Computed values

Within HSE03, HfWS$_2$Te$_2$ in P3m1 is found to have a DOS near E$_F$ (about ±0.2 eV) of 0.197 states/eV per atom.

Within r2SCAN, HfNb$_2$In in Imm2 is found to have an electronic DOS at the Fermi energy of 1.03 per eV per atom.

Within r2SCAN + spin-orbit coupling, conduction electrons in Ba(BrO$_3$)$_2$·H$_2$O in C2/c is found to have a Seebeck coefficient α for a doping density of 1e+18/cm³ at 300 K of -640 uV/K, a Seebeck coefficient α for a doping density of 1e+19/cm³ at 300 K of -442 uV/K, a Seebeck coefficient α for a doping density of 1e+20/cm³ at 300 K of -248 uV/K and a Seebeck coefficient α for a doping density of 1e+21/cm³ at 300 K of -79 uV/K.

Within r2SCAN, Ti$_6$GeTe$_2$ in P$\bar{6}$2m is found to have a real part of the relative permittivity at 633 nm of -3.0 and an imaginary permittivity ε″ at 633 nm of 22.

SnVO(PO$_4$) in P$\bar{1}$ was studied in r2SCAN+U, where its size of the spin moment per vanadium atom with spin-orbit interaction included equals 1.53 μB.

PdAu2Al2 in Cmc21 was studied in r2SCAN, where its 4d-projected electron count per Pd site in the occupied bands equals 9.4, its E$_F$-referenced center of mass of the occupied Pd 4d partial DOS equals -3.50 eV, its 5d-projected electron count per Au site in the occupied bands equals 9.6, its E$_F$-referenced center of mass of the occupied Au 5d partial DOS equals -5.58 eV, its 3p-projected electron count per Al site in the occupied bands equals 2.3 and its E$_F$-referenced center of mass of the occupied Al 3p partial DOS equals -4.25 eV.

RbMoF$_4$ in P2$_1$/c was studied in r2SCAN+U, where its effective electron mass in the b direction equals 0.87 mₑ and its m$_e$*[001] equals 1.1 mₑ.

Within r2SCAN, VPt$_2$Al$_4$ in R$\bar{3}$m is found to have a volume dependence of the magnetic moment, ∂ln m/∂ln V of 0.51 and a modulus of hydrostatic compression of 159 GPa.

the MgTi$_2$O$_2$(PO$_4$)$_2$(001) surface in P2$_1$/c (terminated by Ti over 2 O, from the bulk band edges) was studied in HSE06, where its conduction band minimum below the vacuum level equals 2.88 eV.

Within r2SCAN+rVV10, HgSbI in C2/m is found to have a 5p-projected electron count per I site in the occupied bands of 5.5 and an occupied I 5p band center relative to the valence band maximum of -2.59 eV.

Al(OH)$_2$I·2H$_2$O in C2/c was studied in r2SCAN+rVV10, where its volume per atom equals 11.8 Å³/atom. Experimentally, it has a volume of 12.00 Å³/atom (296 K, diffraction).

Within r2SCAN, La$_3$PdSn$_3$Ge$_2$ in P$\bar{6}$2m is found to have a calculated E$_g$^SOC of 0.00 eV.

the CsCl-type IrAl(111) surface (terminated by a half layer of Ir over Al) was studied in r2SCAN, where its average surface stress (f$_{xx}$ + f$_{yy}$)/2 (positive in tension) equals 3.0 N/m.

Within PET-OMat-S (machine-learned potential), A15 trichromium silicide (-1.2% (110) biaxial strain) is found to have a lowest zone-centre optic mode frequency (negative when imaginary) of 213.5 cm-1.

Within r2SCAN, a neutral barium vacancy defect in Ba₃NdRu₂O₉ in P6₃/mmc, No. 194 (Wyckoff position 4f (1/3, 2/3, 0.11), Ba-rich conditions) is found to have a formation energy before geometry optimization of 7.78 eV and a ΔM$_{tot}$ (excluding 4f moments) of 0.0 μB.

Sr$_4$As$_2$O(101)/silver aluminum telluride (110) was studied in r2SCAN+rVV10 with HSE06 band edges, where its valence band offset (Sr$_4$As$_2$O relative to AgAlTe$_2$) equals 0.722 eV and its conduction band offset (Sr$_4$As$_2$O relative to AgAlTe$_2$) equals 0.508 eV.

Within r2SCAN, a (100)-oriented surface of potassium amidosulfonate (KNH$_2$SO$_3$) in Pbcm (terminated by O over S) is found to have a surface formation energy of 0.37 J/m2.

Within r2SCAN+rVV10, Y$_5$CuTe$_4$ in I4/m is found to have a C$_{11}$ of 122 GPa, a C$_{12}$ of 35.7 GPa, a C$_{13}$ of 19.4 GPa, a C$_{33}$ of 164 GPa, a C$_{44}$ of 24.9 GPa and a C$_{66}$ of 35.0 GPa.

Within r2SCAN, Pr$_2$Ir$_3$Ge$_5$ in Ibam is found to have a reflectance (λ = 450 nm) of 43 %, a reflectance (λ = 550 nm) of 42 %, a reflectance (λ = 633 nm) of 44 % and a reflectance (λ = 650 nm) of 44 %.

Mn$_4$O$_7$F in P2$_1$ was studied in HSE06, where its calculated energy gap equals 0.26 eV.

Within r2SCAN+rVV10, chromium selenide bromide (CrSeBr) in P3m1 is found to have a Curie point T$_c$ of 262 K, a T$_{ord}$ (mean field) of 481 K, a Weiss constant θ of 481 K, a total magnon bandwidth W$_{mag}$ of 118 meV, a stiffness constant D in the magnon dispersion E = Dq² of 92 meV Å² and an exchange stiffness constant of 1.6 pJ/m.

Within SCAN, MnRuBi$_2$P$_2$ in Pm is found to have a net magnetization of 0.58 μB per atom.

SrCa$_3$Ge$_2$O$_8$ in Pm was studied in r2SCAN+rVV10, where its electron band mass equals 0.40 mₑ.

silver metaborate (AgBO$_2$) in C2/c was studied in evGW@r2SCAN, where its calculated energy gap equals 4.19 eV.

Within r2SCAN, La$_2$PuTaN$_5$ in Cmc2$_1$ is found to have a 5d-projected electron count per La site in the occupied bands of 1.3, an occupied La 5d band center relative to the valence band maximum of -3.03 eV, a 4f-projected electron count per La site in the occupied bands of 0.2, an occupied La 4f band center relative to the valence band maximum of -2.29 eV, a 6d-projected electron count per Pu site in the occupied bands of 1.6 and an occupied Pu 6d band center relative to the valence band maximum of -3.21 eV.

Within r2SCAN, Y$_3$Rh$_7$Pt$_2$ in R$\bar{3}$m is found to have a product of resistivity and electron mean free path along the least favourable axis of 15.2 ×10⁻¹⁶ Ω m².

dimanganese nitride (Mn$_2$N) in P$\bar{3}$1m was studied in r2SCAN, where its formation energy from the elements equals -0.45 eV/atom.

Within HSE06, the Al$_{Zn}$ defect in BaLaAu$_2$Zn$_2$ in P$\bar{3}$m1 (sublattice concentration 1/8) is found to have a ΔE$_{sub}$ of -0.10 eV.

Within HISS, Ba$_2$AlGa$_3$Te$_8$ in P$\bar{4}$2m is found to have a Voigt–Reuss–Hill shear modulus of 14.20 GPa, an E$_{VRH}$ of 35.55 GPa, a highest Γ-point phonon frequency of the simulation cell of 337.8 cm-1, a BaAl$_2$Te$_4$–BaGa$_2$Te$_4$ mixing energy (P4/nbm endmembers as reference) of -0.078 meV per atom, a Poisson's ratio (Voigt–Reuss–Hill average) of 0.252 and a polycrystalline longitudinal sound velocity of 2.887 km s⁻¹.

La3AsO3 in C2/m was studied in r2SCAN, where its low-frequency dielectric constant equals 27.9.

Within r2SCAN, Nb$_{14}$WMn in P4/mmm is found to have a distance between the nearest niobium and tungsten atoms of 2.81 Å, a nearest-neighbour spacing d(Nb–Nb) of 2.82 Å and a distance between the nearest niobium and manganese atoms of 2.86 Å.

CaBi$_4$S$_7$ in Cm was studied in HSE06 + spin-orbit coupling, where its σ/τ in the direction of maximum conductivity at zero doping and T = 600 K equals 0.00038 ×10¹⁸ per Ω m s, its σ/τ in the direction of maximum conductivity at zero doping and T = 900 K equals 0.021 ×10¹⁸ per Ω m s, its relaxation-time-normalized conductivity at 600 K (undoped, second-highest principal value) equals 0.00029 ×10¹⁸ per Ω m s, its relaxation-time-normalized conductivity at 900 K (undoped, second-highest principal value) equals 0.014 ×10¹⁸ per Ω m s, its intrinsic conductivity per relaxation time σ/τ at 600 K along the least conductive axis equals 5.4e-05 ×10¹⁸ per Ω m s and its intrinsic conductivity per relaxation time σ/τ at 900 K along the least conductive axis equals 0.0021 ×10¹⁸ per Ω m s.